According to r2SCAN+rVV10, Rb₂SiS₃ [C2/m] (300 K) has a κph of 0.80 W/(m K), a lattice thermal conductivity without isotope scattering of 0.81 W/(m K), a lattice thermal conductivity at a crystallite size of 100 nm of 0.71 W/(m K), a phonon thermal diffusivity Dph of 0.63 mm²/s, a ρc_v of 1.28 MJ/(m³ K) and a heat-capacity-weighted phonon–phonon linewidth in per cent of frequency of 5.4.
According to DFT (r2SCAN), the potassium hafnium fluoride K₅Hf₂F₁₃ [C2/m] (300 K) has a κph of 0.96 W/(m K), a lattice thermal conductivity without isotope scattering of 0.96 W/(m K), a lattice thermal conductivity at a crystallite size of 100 nm of 0.86 W/(m K), a phonon thermal diffusivity Dph of 0.45 mm²/s, a ρc_v of 2.16 MJ/(m³ K) and a heat-capacity-weighted phonon–phonon linewidth in per cent of frequency of 6.9.
According to DFT (r2SCAN), Mg₂SiO₄ [P3̄m1] (300 K) has a κ_lat (a axis) of 6.4 W/(m K), a lattice thermal conductivity along [010] of 6.4 W/(m K) and a lattice thermal conductivity κl in the c direction of 15 W/(m K). Experiment gives Mg2SiO4 (forsterite, Pnma) a thermal conductivity of 5.03 W/(m K) (293 K) and a thermal conductivity of 3.4 W/(m K) (ceramic).
According to DFT (r2SCAN), Zn₂Si₂AsP₃ [C2] (600 K) has a κ_lat (a axis) of 10 W/(m K), a lattice thermal conductivity along [010] of 9.3 W/(m K) and a lattice thermal conductivity κl in the c direction of 11 W/(m K).
At the DFT (r2SCAN) level, the thorium iron phosphide ThFe₄P₁₂ [Im3̄] (600 K) shows a κph of 8.8 W/(m K), a lattice thermal conductivity without isotope scattering of 9.5 W/(m K), a lattice thermal conductivity at a crystallite size of 100 nm of 7.0 W/(m K), a phonon thermal diffusivity Dph of 3.1 mm²/s, a ρc_v of 2.84 MJ/(m³ K) and a heat-capacity-weighted phonon–phonon linewidth in per cent of frequency of 0.71.
According to r2SCAN+U, the magnesium cobalt manganese oxide Mg₁₄CoMnO₁₆ [P4/mmm] (300 K) has a κph of 27 W/(m K), a lattice thermal conductivity without isotope scattering of 28 W/(m K), a lattice thermal conductivity at a crystallite size of 100 nm of 12 W/(m K), a phonon thermal diffusivity Dph of 8.1 mm²/s, a ρc_v of 3.30 MJ/(m³ K) and a heat-capacity-weighted phonon–phonon linewidth in per cent of frequency of 0.90.
At the DFT (r2SCAN) level, half-Heusler RuVSb (300 K) shows a κph of 17 W/(m K), a lattice thermal conductivity without isotope scattering of 17 W/(m K), a lattice thermal conductivity at a crystallite size of 100 nm of 9.6 W/(m K), a phonon thermal diffusivity Dph of 7.9 mm²/s, a ρc_v of 2.12 MJ/(m³ K) and a heat-capacity-weighted phonon–phonon linewidth in per cent of frequency of 0.61.
At the DFT (r2SCAN) level, Sr3SbBO3 [P63/mmc] (at 600 K) shows a κph of 1.5 W/(m K), a lattice thermal conductivity without isotope scattering of 1.5 W/(m K), a lattice thermal conductivity at a crystallite size of 100 nm of 1.3 W/(m K), a phonon thermal diffusivity Dph of 0.83 mm²/s, a ρc_v of 1.79 MJ/(m³ K) and a heat-capacity-weighted phonon–phonon linewidth in per cent of frequency of 5.0.
At the DFT (r2SCAN) level, the magnesium zinc oxide MgZnO₂ [Pmc2₁] (600 K) shows a κph of 15 W/(m K), a lattice thermal conductivity without isotope scattering of 15 W/(m K), a lattice thermal conductivity at a crystallite size of 100 nm of 9.4 W/(m K), a phonon thermal diffusivity Dph of 4.5 mm²/s, a ρc_v of 3.26 MJ/(m³ K) and a heat-capacity-weighted phonon–phonon linewidth in per cent of frequency of 2.0.
According to DFT (r2SCAN), TiBaTeO₆ [P312] (300 K) has a κph of 5.1 W/(m K), a lattice thermal conductivity without isotope scattering of 5.1 W/(m K), a lattice thermal conductivity at a crystallite size of 100 nm of 3.7 W/(m K), a phonon thermal diffusivity Dph of 2.5 mm²/s, a ρc_v of 2.04 MJ/(m³ K) and a heat-capacity-weighted phonon–phonon linewidth in per cent of frequency of 1.7.
At the DFT (r2SCAN) level, smithsonite (ZnCO3) [R-3c] (at 300 K) shows a κ_lat (a axis) of 5.2 W/(m K), a lattice thermal conductivity along [010] of 5.2 W/(m K) and a lattice thermal conductivity κl in the c direction of 5.4 W/(m K). Experiment gives it a thermal conductivity of 3.47 W/(m K) (polycrystal, 308 K, Birch-type apparatus on machined disks) and a thermal conductivity of 2.56 W/(m K) (smithsonite, 298 K).
According to DFT (r2SCAN), the samarium tin sulfide Sm₂SnS₅ [Pbam] (300 K) has a κ_lat (a axis) of 2.4 W/(m K), a lattice thermal conductivity along [010] of 3.2 W/(m K) and a lattice thermal conductivity κl in the c direction of 4.6 W/(m K).
At the r2SCAN+U level, FeGeO₃ clinopyroxene (300 K) shows a κ_lat (a axis) of 6.5 W/(m K), a lattice thermal conductivity along [010] of 6.2 W/(m K) and a lattice thermal conductivity κl in the c direction of 8.9 W/(m K).
At the r2SCAN+U level, CrGeNbO₆ [P4₂nm] (300 K) shows a κ_lat (a axis) of 14 W/(m K), a lattice thermal conductivity along [010] of 14 W/(m K) and a lattice thermal conductivity κl in the c direction of 14 W/(m K).
At the DFT (r2SCAN) level, SrCu2O3 [Cmmm] (at 600 K) shows a κph of 4.0 W/(m K), a lattice thermal conductivity without isotope scattering of 4.0 W/(m K), a lattice thermal conductivity at a crystallite size of 100 nm of 3.2 W/(m K), a phonon thermal diffusivity Dph of 1.3 mm²/s, a ρc_v of 2.99 MJ/(m³ K) and a heat-capacity-weighted phonon–phonon linewidth in per cent of frequency of 5.4.
According to r2SCAN+rVV10, the calcium cadmium arsenide Ca₂CdAs₂ [Cmc2₁] (300 K) has a κ_lat (a axis) of 2.7 W/(m K), a lattice thermal conductivity along [010] of 1.5 W/(m K) and a lattice thermal conductivity κl in the c direction of 1.8 W/(m K).
According to r2SCAN+U, the lanthanum cobalt aluminum oxide La₂CoAlO₆ [R3̄] (600 K) has a κph of 2.8 W/(m K), a lattice thermal conductivity without isotope scattering of 2.8 W/(m K), a lattice thermal conductivity at a crystallite size of 100 nm of 2.7 W/(m K), a phonon thermal diffusivity Dph of 0.80 mm²/s, a ρc_v of 3.52 MJ/(m³ K) and a heat-capacity-weighted phonon–phonon linewidth in per cent of frequency of 5.1.
According to r2SCAN+U, TiYSi₂O₇ [C2] (600 K) has a κ_lat (a axis) of 4.4 W/(m K), a lattice thermal conductivity along [010] of 3.0 W/(m K) and a lattice thermal conductivity κl in the c direction of 3.9 W/(m K).
According to DFT (r2SCAN), the titanium tin oxide TiSn₃O₈ [Immm] (600 K) has a κ_lat (a axis) of 12 W/(m K), a lattice thermal conductivity along [010] of 9.1 W/(m K) and a lattice thermal conductivity κl in the c direction of 8.0 W/(m K).
According to r2SCAN+U, the zinc nickel aluminum oxide ZnNiAl₄O₈ [R3m] (600 K) has a κ_lat (a axis) of 3.6 W/(m K), a lattice thermal conductivity along [010] of 3.6 W/(m K) and a lattice thermal conductivity κl in the c direction of 2.9 W/(m K).
According to r2SCAN+rVV10, the rubidium cobalt selenide Rb₂CoSe₂ [Ibam] (300 K) has a κ_lat (a axis) of 0.94 W/(m K), a lattice thermal conductivity along [010] of 0.79 W/(m K) and a lattice thermal conductivity κl in the c direction of 1.7 W/(m K).
At the DFT (r2SCAN) level, Bi₁₂SiO₂₀ [I23] (300 K) shows a κph of 0.82 W/(m K), a lattice thermal conductivity without isotope scattering of 0.82 W/(m K), a lattice thermal conductivity at a crystallite size of 100 nm of 0.80 W/(m K), a phonon thermal diffusivity Dph of 0.38 mm²/s, a ρc_v of 2.16 MJ/(m³ K) and a heat-capacity-weighted phonon–phonon linewidth in per cent of frequency of 7.2.
At the r2SCAN+U level, AgCrP₂O₈ [P1̄] (300 K) shows a κph of 6.0 W/(m K), a lattice thermal conductivity without isotope scattering of 6.0 W/(m K), a lattice thermal conductivity at a crystallite size of 100 nm of 4.4 W/(m K), a phonon thermal diffusivity Dph of 2.6 mm²/s, a ρc_v of 2.26 MJ/(m³ K) and a heat-capacity-weighted phonon–phonon linewidth in per cent of frequency of 1.6.
According to DFT (r2SCAN), the yttrium molybdenum nitride YMoN₃ [Pmc2₁] (600 K) has a κ_lat (a axis) of 4.0 W/(m K), a lattice thermal conductivity along [010] of 3.4 W/(m K) and a lattice thermal conductivity κl in the c direction of 2.8 W/(m K).